We ran r2SCAN+rVV10 on AgAuS (Fd-3m) and found that its average volume per atom is 25 A^3/atom.
We ran r²SCAN on Li7Ge2VO10 (Cm) and found that its average volume per atom is 10 A^3/atom.
We ran GGA-PBE on L10 PtZn (P4/mmm) and found that its average volume per atom is 15 A^3/atom. In the lab, it shows a volume of 14.40 Å³/atom (diffraction).
When anti-ThCr2Si2-type La2BiO2 is calculated with r2SCAN+rVV10, the average volume per atom is 23 A^3/atom.
When LiIrSn2 (Fm-3m) is calculated with GGA-PBEsol, the average volume per atom is 17 A^3/atom.
When T2-MgAl2C2 (P-3m1) is calculated with PET-OMat-S (machine-learned potential), the average volume per atom is 12 A^3/atom. In the lab, it shows a volume of 11.49 Å³/atom (298 K, diffraction).
When BaMn2Bi2 (P-3m1) is calculated with r²SCAN, the average volume per atom is 32 A^3/atom.
When SrMgH4 (Cmc2_1) is calculated with r²SCAN, the average volume per atom is 12 A^3/atom.
We ran r²SCAN on Sc2AlB6 (P6/mmm) and found that its average volume per atom is 9 A^3/atom.
We ran r²SCAN on KVO2(OH)2 (Fdd2) and found that its average volume per atom is 13 A^3/atom.
We ran SevenNet-0 (machine-learned potential) on ordered V3Sn0.5Ge0.5 (Pm-3) and found that its average volume per atom is 14 A^3/atom.
We ran GGA-PBEsol on ScPt2 (Fd-3m) and found that its average volume per atom is 17 A^3/atom.
When BaCdSn (C2/m) is calculated with r²SCAN, the average volume per atom is 32 A^3/atom.
When KGeCl2F (P2_1/m) is calculated with r2SCAN+rVV10, the average volume per atom is 27 A^3/atom.
When CuScSe2 (P3m1) is calculated with GGA-PBE, the average volume per atom is 21 A^3/atom.
When B2 RuAl (pressurized to 10 GPa) is calculated with GGA-PBE, the average volume per atom is 13 A^3/atom. Experiment gives RuAl (Pm-3m) at ambient pressure a volume of 13.39 Å³/atom (diffraction).
We ran r²SCAN on YbRh6Si4 (P-6m2) and found that its average volume per atom is 14 A^3/atom.
When KLi2BO3 (Amm2) is calculated with GGA-PBEsol, the average volume per atom is 15 A^3/atom. In the lab, KLi2BO3 (Pnma) shows a volume of 11.82 Å³/atom (diffraction).
We ran r²SCAN on β-Li3Sb and found that its average volume per atom is 17 A^3/atom. Experiment gives Li3Sb (Fm-3m) a volume of 17.75 Å³/atom (diffraction).
We ran r²SCAN on BaCaCu3 (R-3m) and found that its average volume per atom is 25 A^3/atom.
We ran r2SCAN+rVV10 on Li2Si5O11 (Aem2) and found that its average volume per atom is 12 A^3/atom.
We ran r²SCAN on CuAl6 (R-3) and found that its average volume per atom is 15 A^3/atom.
We ran r2SCAN+rVV10 on molybdomenite (PbSeO3) and found that its average volume per atom is 16 A^3/atom. Measurements on it find a volume of 15.93 Å³/atom (diffraction).
When Ti2AlN (P6_3/mmc) is calculated with GGA-PBEsol, the average volume per atom is 13 A^3/atom.